First-principles data

1. Ca3LaSbTe3 (P4_2/mcm, no. 132): HSE06 calculated smallest direct band-gap energy E_g,dir 0.78 eV
2. PbHfF6 (Cmme, no. 67): r2SCAN (remark: without LO-TO splitting) highest phonon wavenumber at q = 0 (without LO–TO splitting) 571 cm-1
3. Eu2AtF3 (P-3m1): r2SCAN+rVV10 magnetic moment 2.33 μB/atom
4. Ac2CCl2 (R-3m, no. 166): HSE06 calculated band gap 1.05 eV
5. Li2Sr3Hf8N12 (R-3m, no. 166): r2SCAN magnetic moment 0.00 μB/atom
6. MgPd4In3 (Im-3m, no. 229): r2SCAN average volume per atom 17.0 Å^3/atom
7. CsWF7 (R3m): PBE crystal density 2.94 g/cm3, decomposition energy (negative if stable) 15 meV per atom, atomisation energy per atom 4.71 eV per atom
8. CsAu4Sb2 (Cmmm, no. 65): r2SCAN+rVV10 average volume per atom 26.8 Å^3/atom
9. magnesium orthophosphate (R3, no. 146): r2SCAN average volume per atom 13.2 Å^3/atom [measured: Mg3(PO4)2 (P21/c): volume = 12.18 Å³/atom (diffraction)]
10. Nb2VB6 (R-3m): LDA enthalpy of formation -0.76 eV per atom
11. α-CoI2 (P-3m1): r2SCAN+rVV10 crystal density 5.67 g/cm3, atomisation energy per atom 2.88 eV per atom [measured: density = 5.6 g/cm³, cohesive energy = 2.52 eV per atom (heats of formation)]
12. Ba2AsBr (R-3m, no. 166): the RPA on the volume (on PBEsol's orbitals) V_0 (RPA) 38.04 Å^3/atom